DFT results

| Crystal | Space group | Case | Theory | Result | observed |
|---|---|---|---|---|---|
| BiHg3Sr | P1 | - | r2SCAN meta-GGA | enthalpy of formation -0.4 eV/atom | - |
| KBC7 | P-6m2 | - | r2SCAN meta-GGA | volume per atom 13 Å³ per atom | - |
| GaZn3Rb2P4 | C222 | - | r2SCAN meta-GGA | net magnetic moment μ 0.0 μB/atom | - |
| Na3AsF6 | C2/m | - | r2SCAN meta-GGA | enthalpy of formation -2.7 eV/atom | - |
| LiReO4 | I41/a | - | r2SCAN meta-GGA | net magnetic moment μ 0.0 μB/atom | - |
| PtTa5B4 | Pmmn | - | GGA-PBE | enthalpy of formation -0.8 eV/atom | - |
| HfSSe | P3m1 | 2D sheet, 1 monolayer | PBE+D3(BJ) | cleavage energy 0.4 J/m2 | - |
| InTaS3I | P2 | no spin | r2SCAN+rVV10 | theoretical density 5.16 g/cc; E_coh per atom 4.45 eV/atom; total DOS at the Fermi energy 0.307 per eV per atom | - |
| Ca3La2YO12B3 | P1 | - | HSE06 hybrid DFT | calculated lowest direct bandgap 5.68 eV | - |
| CoF2 | P-3m1 | - | r2SCAN+rVV10 | enthalpy of formation -2.2 eV/atom | CoF2 (tetragonal, P42/mnm): formation enthalpy = -666 kJ/mol |
| wurtzite LiBr | P63mc | - | r2SCAN meta-GGA | calculated bandgap energy 5.6 eV | LiBr (NaCl structure, Fm-3m): band gap = 7.95 eV |
| GaIn3P4 | P-43m | - | LAK | calculated bandgap energy 1.5 eV | In0.75Ga0.25P (P63mc): band gap = 1.6 eV (nanostructure, 10 K, photoluminescence assigned to band-to-band emission) |